Computed values

We ran HSE06 hybrid DFT on germanium substituting for lanthanum adjacent to nitrogen substituting for oxygen in hexagonal La2O3 (remark: Ge_La–N_O(+8) may not be converged; the host may rearrange around N_O(+7); N_O(+7) may not be converged) and found that its E_b (energy released on pairing) for Ge_La^{•} + N_O^{•••••••} -> (Ge_La-N_O)^{••••••••} is 0.44 eV.
We ran r2SCAN meta-GGA on MnCr2Te4 (space group Fdd2) and found that its formation energy is -0.4 eV atom⁻¹.
When TlCuNpTe3 (space group Cmcm) is calculated with r2SCAN+rVV10, the Np-site μ_spin magnitude (incl. SOC) is 3.16 μB.
We ran r2SCAN meta-GGA on Ti3CuO (space group Cmcm) and found that its formation energy is -1.2 eV atom⁻¹.
We ran r2SCAN meta-GGA on RbScS2 (space group R-3m) (300 K) and found that its phonon thermal conductivity (κ_ph) is 4.6 W/(m·K), its k_L (no isotope scattering) is 4.6 W/(m·K), its lattice contribution to the thermal conductivity with 100 nm grains is 3.2 W/(m·K), its lattice heat diffusivity is 2.9 mm²/s, its volumetric specific heat at constant volume is 1.58 MJ/(m³ K) and its heat-capacity-weighted phonon–phonon linewidth in per cent of frequency is 2.0.
When BaSrGa4O8 (space group P-31m) is calculated with r2SCAN meta-GGA, the elastic constant C11 is 168 GPa, the elastic constant C12 is 98.8 GPa, the elastic constant C13 is 60.5 GPa, the elastic constant C33 is 147 GPa, the elastic constant C44 is 43.3 GPa and the elastic constant C15 is -0.1 GPa.
When TmVO4 (I41/amd) is measured, the band gap is 3.7 eV (optical measurement). We ran HSE06 hybrid DFT on TmVO4 (space group I41/amd) (remark: 4f levels left out) and found that its calculated E_g (direct) is 4.47 eV.
When Ca5Mg2 (space group R-3m) is calculated with r2SCAN meta-GGA, the absorption cross section per unit volume of a small sphere in water from 400 to 700 nm is 60 μm²/μm³ and the absorption cross section per unit volume of a small sphere in water from 700 to 1350 nm is 4.9 μm²/μm³.
When Am3CmZr4O14 (space group R-3m) is calculated with r2SCAN meta-GGA, the valence-band effective DOS at 300 K is 4.4e+20 per cm³, the energy offset ΔE to the next same-spin valence band is 0.00 eV and the depth of the opposite-spin valence-band top below the VBM is 1.36 eV.
In experiments on MnV2O6 (C2/m), the volume is 11.39 Å³/atom (diffraction). We ran r2SCAN+U on MnV2O6 (space group P-31m) and found that its cell volume per atom is 10 A^3/atom.
When SrBiO3 (space group R-3) is calculated with DFT (PBEsol), the unit-cell edge length a is 6.096 Å, the unit-cell edge length c is 14.58 Å, the volumetric mass density is 7.316 g/cm3, the nearest-neighbor distance averaged over all atoms is 2.217 Å and the mean nearest-neighbour (NN) distance of strontium for a coordination number of 6 is 2.631 Å.
When Ca3Al2F12 (space group Ia-3d) is calculated with r2SCAN+rVV10, the net magnetic moment μ is 0.0 μB/atom.
We ran r2SCAN meta-GGA on Th2H2Se3 (space group Immm) and found that its distance to the convex hull is 38 meV atom⁻¹, its atomization energy per atom is 4.96 eV atom⁻¹, its volumetric mass density is 8.17 g/cm3 and its E_form (SOC) is -1.516 eV atom⁻¹.
When BaAg2CuF8 (space group I-4) is calculated with r2SCAN meta-GGA, the μ_0M is 0.065 T and the electron spin polarisation at ε_F is 45 %.
When Cr5NiSe8 (space group P2/m) is calculated with r2SCAN meta-GGA, the volumetric mass density is 5.771 g/cm3, the nearest-neighbor distance averaged over all atoms is 2.532 Å, the unit-cell edge length a is 6.398 Å, the lattice parameter b is 3.659 Å, the unit-cell edge length c is 11.69 Å and the conventional unit-cell parameter β is 91.11 °.
When Rb2NiF4 (space group I4/mmm) is calculated with r2SCAN+U and HSE06, the maximum polar-mode LO frequency ω_LO is 450 1/cm.
When Mo2SiSe2S4 (space group P-3m1) (temperature: 300) is calculated with Boltzmann equation in r2SCAN+rVV10, the directionally averaged lattice thermal conductivity κ_L at 300 K from the r2SCAN phonon BTE is 37.56 W/(m·K), the r2SCAN BTE phonon thermal conductivity κ_ph in the direction of poorest heat conduction at 300 K is 1.22 W/(m·K), the κ_lat anisotropy (most conductive over least conductive direction) at T = 300 K in r2SCAN with a dispersion correction is 45.8, the mean relative phonon linewidth at 300 K (dispersion-corrected r2SCAN) is 0.4 % and the fraction of the phonon thermal conductivity carried by interband tunneling at 300 K (r2SCAN BTE) is 0.29 %.
When the (010) surface plane of TlNbO4 (space group P2/c) is calculated with r2SCAN meta-GGA, the γ_surf is 0.6 J/m^2.
We ran r2SCAN meta-GGA on Ba4Zn2In (space group R-3m) (remark: metallic, and in good metals electrons carry most of the heat) and found that its bulk/shear modulus ratio is 1.60, its longitudinal sound velocity is 2.52 km/s, its transverse sound velocity is 1.47 km/s, its mean sound speed is 1.63 km/s, its T_D is 141 K and its glass limit of κ_lat is 0.26 W/(m·K).
We ran HSE06 hybrid DFT on RbScGeS3 (space group P21/m) and found that its calculated E_g (direct) is 1.84 eV and its calculated band gap with SOC is 1.78 eV.
We ran HSE06 hybrid DFT on Be3Al2B3P3O18 (space group P-62c) and found that its net magnetic moment μ is 0.0 μB/atom.
We ran r2SCAN meta-GGA on Y2PdGe3 (space group Pmm2) and found that its occupation n_4d per Y atom is 2.0, its centroid of the occupied Y 4d PDOS (E_F = 0) is -2.65 eV, its occupation n_4d per Pd atom is 9.3, its centroid of the occupied Pd 4d PDOS (E_F = 0) is -3.73 eV, its occupation n_4s per Ge atom is 1.3 and its centroid of the occupied Ge 4s PDOS (E_F = 0) is -9.20 eV.
When KGe2V3O9 (space group P6_3/mmc) is calculated with r2SCAN+U, the highest spin moment in any atom-centred sphere is 1.49 μB and the energy difference E_non-AM − E_AM between the most stable non-altermagnetic and altermagnetic orders is -3.0 meV per magnetic atom.
We ran r2SCAN meta-GGA on LiMnPuO6 (space group P-31c) and found that its Mn–O nearest-neighbor distance is 1.89 Å, its Pu–O nearest-neighbor distance is 2.00 Å and its Li–O nearest-neighbor distance is 2.22 Å.